Calculated properties

NaCuThS3 (Cmcm)
functional: r2SCAN
bulk-to-shear modulus ratio: 2.03
longitudinal sound velocity: 3.57 km s⁻¹
transverse acoustic velocity: 1.95 km s⁻¹
Debye velocity: 2.17 km s⁻¹
Debye temperature T_D: 228 K
minimum lattice thermal conductivity: 0.52 W m⁻¹ K⁻¹

Cs3Y2PuTe6 (C2/m)
functional: r2SCAN+rVV10
volume: 39.5 Å³/atom

Ga3AlN4 (P-43m), interstitial N
functional: r2SCAN with HSE06 band edges
remark: further charges may be stable
zero-phonon line for hole capture in charge state 0: 2.36 eV
d_FC (hole capture, initial charge state 0): 1.48 eV
average phonon energy for hole capture in charge state 0: 67 meV
classical barrier for nonradiative hole capture in charge state 0: 0.13 eV
peak emission energy E_em for hole capture at charge 0 (if radiative): 0.88 eV
full width at half maximum of the emission band at 300 K for hole capture at charge 0: 0.80 eV

Mg9Cu2Al3Si7 (P-6)
functional: r2SCAN
mean imaginary part of the interband dielectric function from 800 to 2500 nm: 13

LaSmCr2O8 (I-4m2)
functional: r2SCAN+U
effective density of states at the valence band edge at 300 K: 9.9e+19 per cm³
valence-band separation E_v1 − E_v2 within the VBM spin channel: 2.27 eV
energy offset to the valence-band maximum of the other spin channel: 0.07 eV

Li2RuF6 (P4_2/mnm)
functional: r2SCAN
K_0: 56 GPa

Cd3CoCl8 (R-3m)
functional: r2SCAN+U+rVV10
formation energy: -1.27 eV per atom

stannite-type copper zinc tin selenide
functional: HSE06
volume: 23.4 Å³/atom
lab value: volume 22.93 Å³/atom (diffraction)